Reported measurements

Measurements on Cu3SbSe4 (tetragonal, I-42m, Z = 2) yield a cell volume of 359.8 Å³.
Measurements on SeBr (P21/c, Z = 8, diffraction) yield a cell volume of 517.8 Å³.
By experiment, one obtains for LaGaO3 (high-temperature, LaAlO3 type, R-3c, 30 atoms per cell, high-temperature phase, hexagonal axes) a cell volume of 365 Å³.
Measurements on La2Zn3Ge6 (Cmcm, 44 atoms per cell, 293 K, diffraction) yield a cell volume of 888.6 Å³.
By experiment, one obtains for NaWO3 (Im-3, 40 atoms per cell, synchrotron powder XRD) a cell volume of 462.2 Å³.
By experiment, one obtains for Tl2Ba2Ca3Cu4O12 (2234, tetragonal I4/mmm, I4/mmm, 46 atoms per cell, oxygen content 12+delta) a cell volume of 638.8 Å³.
By experiment, one obtains for Na2CdSn (P63/mmc, Z = 2, diffraction) a cell volume of 218 Å³.
By experiment, one obtains for In2Cu3P4O16 (P21/c, Z = 2, diffraction) a cell volume of 588 Å³.
Measurements on Pr2Co7B3 (P6/mmm, 24 atoms per cell, 298 K) yield a cell volume of 292.9 Å³.
Measurements on LiO (P63/mmc, 8 atoms per cell, diffraction) yield a cell volume of 66.96 Å³.
Measurements on LiGa (cubic, Fd-3m, 16 atoms per cell) yield a cell volume of 238.6 Å³.